{"compound": "Ni5AuGa4", "space_group": "P4/mmm", "method": "DFT-r2SCAN", "energy above hull [meV/atom]": 54, "cohesive energy [eV/atom]": 4.10, "states at Fermi level [per eV per atom]": 0.45, "unenhanced Sommerfeld coefficient [mJ/(mol K²)]": 10.7, "density [g/cm³]": 10.38, "formation energy with spin-orbit coupling [eV/atom]": -0.297}
{"compound": "Cr4GaN3", "space_group": "Cmcm", "method": "DFT-r2SCAN", "energy above hull [meV/atom]": 17, "cohesive energy [eV/atom]": 4.56, "states at Fermi level [per eV per atom]": 0.26, "unenhanced Sommerfeld coefficient [mJ/(mol K²)]": 4.88, "density [g/cm³]": 6.44}
{"compound": "ThCr2Si2-type BaRh2As2", "space_group": "I4/mmm", "experimental value": "heat capacity = 120 J/(mol K) (tetragonal ThCr2Si2 type, 300 K, heat capacity)", "method": "DFT-r2SCAN", "volume at 300 K [Å³/atom]": 21.68, "density at 300 K [g/cm³]": 7.55, "static bulk modulus [GPa]": 79, "bulk modulus at 0 K [GPa]": 78, "bulk modulus at 300 K [GPa]": 74, "heat capacity at constant pressure at 300 K [J/(mol K)]": 124.0}
{"compound": "Mg4Te3Se", "space_group": "P-4m2", "method": "r2SCAN+rVV10", "vibrational entropy (50 K) [J/(mol K)]": 48.8, "vibrational entropy (100 K) [J/(mol K)]": 115.2, "vibrational entropy (200 K) [J/(mol K)]": 220.0, "vibrational entropy (298 K) [J/(mol K)]": 291.2, "vibrational entropy (600 K) [J/(mol K)]": 425.6, "vibrational entropy (1000 K) [J/(mol K)]": 526.4}
{"compound": "SrZr2F11", "space_group": "Ibam", "method": "DFT-r2SCAN", "energy above hull [meV/atom]": 96, "cohesive energy [eV/atom]": 5.36, "states at Fermi level [per eV per atom]": 0.73, "unenhanced Sommerfeld coefficient [mJ/(mol K²)]": 24.1, "density [g/cm³]": 3.48}
{"compound": "Sc2Si4O11", "space_group": "P-1", "system": "temperature: 300", "method": "self-consistent phonons (a learned potential corrected by r2SCAN, on DFT's structure as the potential relaxed it when warm)", "vibrational free energy at 300 K by SCPH in a potential corrected to r2SCAN [meV per atom]": 75.8, "vibrational entropy at 300 K by SCPH in a potential corrected to r2SCAN [J/(mol K)]": 238, "temperature from which it is stable by SCPH in a potential corrected to r2SCAN [K]": 0.0, "anharmonicity σ, without zero-point motion, at 300 K by SCPH in a potential corrected to r2SCAN": 0.18}
{"compound": "FeAg2TeO6", "space_group": "P21/c", "method": "r2SCAN+U", "energy above hull [meV/atom]": 77, "states at Fermi level [per eV per atom]": 0.15, "unenhanced Sommerfeld coefficient [mJ/(mol K²)]": 3.5, "density [g/cm³]": 7.19, "formation energy with spin-orbit coupling [eV/atom]": -0.908}
{"compound": "amorphous Al2O3–SiO2–MgO (39.9 mol% Al2O3, 50.3 mol% SiO2, 9.8 mol% MgO)", "method": "r2SCAN+rVV10", "remark": "a learned potential made the glass", "vibrational entropy at 300 K [k_B per atom]": 1.66, "zero-point energy [meV/atom]": 95.4}
{"compound": "Ir8V", "space_group": "I4/mmm", "method": "DFT-r2SCAN", "energy above hull [meV/atom]": 21, "cohesive energy [eV/atom]": 7.08, "states at Fermi level [per eV per atom]": 0.78, "unenhanced Sommerfeld coefficient [mJ/(mol K²)]": 16.65, "density [g/cm³]": 20.88, "formation energy with spin-orbit coupling [eV/atom]": -0.228}
{"compound": "amorphous As13Se87 (at.%)", "method": "r2SCAN+rVV10", "remark": "a learned potential made the glass", "vibrational entropy at 300 K [k_B per atom]": 5.32, "zero-point energy [meV/atom]": 24.6}
{"compound": "CoIrLu2", "space_group": "P4/mmm", "method": "PBEsol+DMFT", "electronic heat capacity coefficient γ [mJ/(mol K²)]": 9.824}
{"compound": "SnCaN2", "space_group": "R-3m", "method": "r2SCAN, quasi-harmonic to first order, at constant pressure, with the electrons' part, if any", "heat capacity at constant pressure at 300 K by r2SCAN [J/(mol K)]": 80.8}
{"compound": "B3AsSe2", "space_group": "R3m", "method": "r2SCAN+rVV10, harmonic, at constant volume", "harmonic heat capacity at 298 K by r2SCAN [J/(mol K)]": 105.6}
{"compound": "Ga3Sr4", "space_group": "P-3", "method": "DFT-r2SCAN", "energy above hull [meV/atom]": 72, "cohesive energy [eV/atom]": 2.61, "states at Fermi level [per eV per atom]": 0.97, "unenhanced Sommerfeld coefficient [mJ/(mol K²)]": 16.10, "density [g/cm³]": 3.90}
{"compound": "In4MgSr", "space_group": "Immm", "method": "DFT-r2SCAN", "energy above hull [meV/atom]": 35, "cohesive energy [eV/atom]": 2.53, "states at Fermi level [per eV per atom]": 0.36, "unenhanced Sommerfeld coefficient [mJ/(mol K²)]": 5.10, "density [g/cm³]": 5.71}
{"compound": "MoSnO2", "space_group": "P2/c", "method": "r2SCAN+U+rVV10", "isochoric heat capacity (50 K) [J/(mol K)]": 20.8, "isochoric heat capacity (100 K) [J/(mol K)]": 40.8, "isochoric heat capacity (200 K) [J/(mol K)]": 68.8, "isochoric heat capacity (298 K) [J/(mol K)]": 82.4, "isochoric heat capacity (600 K) [J/(mol K)]": 94.8, "isochoric heat capacity (1000 K) [J/(mol K)]": 98.0}
{"compound": "compound PdBi2", "method": "DFT-r2SCAN", "volume change on forming from the elements [%]": -13.1, "heat of formation [kJ/mol]": -57.9, "energy above competing phases [kJ/mol]": 0.99, "Young's modulus [GPa]": 53.4, "bulk modulus [GPa]": 57, "shear modulus [GPa]": 20}
{"compound": "Ga3ZnCu", "space_group": "C2/m", "method": "DFT-r2SCAN", "energy above hull [meV/atom]": 107, "cohesive energy [eV/atom]": 2.73, "states at Fermi level [per eV per atom]": 0.32, "unenhanced Sommerfeld coefficient [mJ/(mol K²)]": 3.80, "density [g/cm³]": 6.83}
{"compound": "Hf2TiAgN", "space_group": "P4/mmm", "method": "DFT-r2SCAN", "energy above hull [meV/atom]": 75, "cohesive energy [eV/atom]": 5.83, "states at Fermi level [per eV per atom]": 0.37, "unenhanced Sommerfeld coefficient [mJ/(mol K²)]": 4.40, "density [g/cm³]": 10.86, "formation energy with spin-orbit coupling [eV/atom]": -0.817}
{"compound": "Ga4Pt3Sr", "space_group": "P4/mmm", "method": "DFT-r2SCAN", "energy above hull [meV/atom]": 37, "cohesive energy [eV/atom]": 4.57, "states at Fermi level [per eV per atom]": 0.41, "unenhanced Sommerfeld coefficient [mJ/(mol K²)]": 7.76, "density [g/cm³]": 10.35, "formation energy with spin-orbit coupling [eV/atom]": -0.770}
{"compound": "zirconium silicate (ZrSiO4)", "space_group": "I41/amd", "experimental value": "heat capacity = 101 J/(mol K) (zircon, 273 K, refractory material)", "method": "r2SCAN, harmonic, at constant volume", "harmonic heat capacity at 298 K by r2SCAN [J/(mol K)]": 99.0}
{"compound": "Sc5CS4", "space_group": "I4/mmm", "method": "DFT-r2SCAN", "energy above hull [meV/atom]": 76, "cohesive energy [eV/atom]": 5.81, "states at Fermi level [per eV per atom]": 0.37, "unenhanced Sommerfeld coefficient [mJ/(mol K²)]": 8.7, "density [g/cm³]": 3.59}
{"compound": "Ba5ZnIn2", "space_group": "Pbam", "method": "DFT-r2SCAN", "energy above hull [meV/atom]": 56, "cohesive energy [eV/atom]": 2.38, "states at Fermi level [per eV per atom]": 0.56, "unenhanced Sommerfeld coefficient [mJ/(mol K²)]": 10.64, "density [g/cm³]": 4.89}
{"compound": "LaAuSnS", "space_group": "R-3m", "method": "r2SCAN+rVV10", "energy above hull [meV/atom]": 124, "cohesive energy [eV/atom]": 4.89, "states at Fermi level [per eV per atom]": 0.25, "unenhanced Sommerfeld coefficient [mJ/(mol K²)]": 2.32, "density [g/cm³]": 7.57, "formation energy with spin-orbit coupling [eV/atom]": -1.247}
{"compound": "SnNi2Sc2", "space_group": "P4/mbm", "method": "r2SCAN, harmonic", "ratio of the lowest phonon gap's upper edge to its lower (1 if there is no gap) by r2SCAN": 1, "zero-point energy by r2SCAN [meV per atom]": 29.1, "vibrational entropy at 298 K by r2SCAN [J/(mol K)]": 171.0}
{"compound": "AgAlTe2", "space_group": "I-42d", "method": "r2SCAN, harmonic", "ratio of the lowest phonon gap's upper edge to its lower (1 if there is no gap) by r2SCAN": 1.91, "zero-point energy by r2SCAN [meV per atom]": 26.4, "vibrational entropy at 298 K by r2SCAN [J/(mol K)]": 167.2}
{"compound": "Cu5PtY6", "space_group": "Cmmm", "method": "DFT-r2SCAN", "energy above hull [meV/atom]": 30, "cohesive energy [eV/atom]": 4.57, "states at Fermi level [per eV per atom]": 0.56, "unenhanced Sommerfeld coefficient [mJ/(mol K²)]": 16.0, "density [g/cm³]": 6.95, "formation energy with spin-orbit coupling [eV/atom]": -0.408}
{"compound": "PtLaSb", "space_group": "F-43m", "method": "DFT-PBEsol", "lowest optical phonon at the zone centre (negative if imaginary) [cm⁻¹]": 92.22, "mean linear thermal expansion coefficient at 300 K [10⁻⁶/K]": 12.02, "mean Grüneisen parameter at 300 K": 2.230, "heat capacity at constant pressure at 300 K [J/(mol K)]": 74.79, "entropy at 298.15 K [J/(mol K)]": 133.77}
{"compound": "La12Ni6Si", "space_group": "Im-3", "method": "DFT-r2SCAN", "energy above hull [meV/atom]": 36, "cohesive energy [eV/atom]": 4.46, "states at Fermi level [per eV per atom]": 1.03, "unenhanced Sommerfeld coefficient [mJ/(mol K²)]": 46.2, "density [g/cm³]": 6.54}
{"compound": "SnGe3O8", "space_group": "Cmmm", "method": "DFT-PBEsol", "lowest optical phonon at the zone centre (negative if imaginary) [cm⁻¹]": 129.0, "mean linear thermal expansion coefficient at 300 K [10⁻⁶/K]": 5.364, "mean Grüneisen parameter at 300 K": 1.158, "heat capacity at constant pressure at 300 K [J/(mol K)]": 215.4, "entropy at 298.15 K [J/(mol K)]": 184.6}
{"compound": "Ca6MgAg5", "space_group": "P2/m", "method": "DFT-r2SCAN", "energy above hull [meV/atom]": 52, "cohesive energy [eV/atom]": 2.61, "states at Fermi level [per eV per atom]": 0.87, "unenhanced Sommerfeld coefficient [mJ/(mol K²)]": 24.5, "density [g/cm³]": 4.29}
{"compound": "RbAu3Tl4", "space_group": "P4/mmm", "method": "DFT-r2SCAN", "energy above hull [meV/atom]": 15, "cohesive energy [eV/atom]": 2.57, "states at Fermi level [per eV per atom]": 0.41, "unenhanced Sommerfeld coefficient [mJ/(mol K²)]": 7.68, "density [g/cm³]": 10.88, "formation energy with spin-orbit coupling [eV/atom]": -0.130}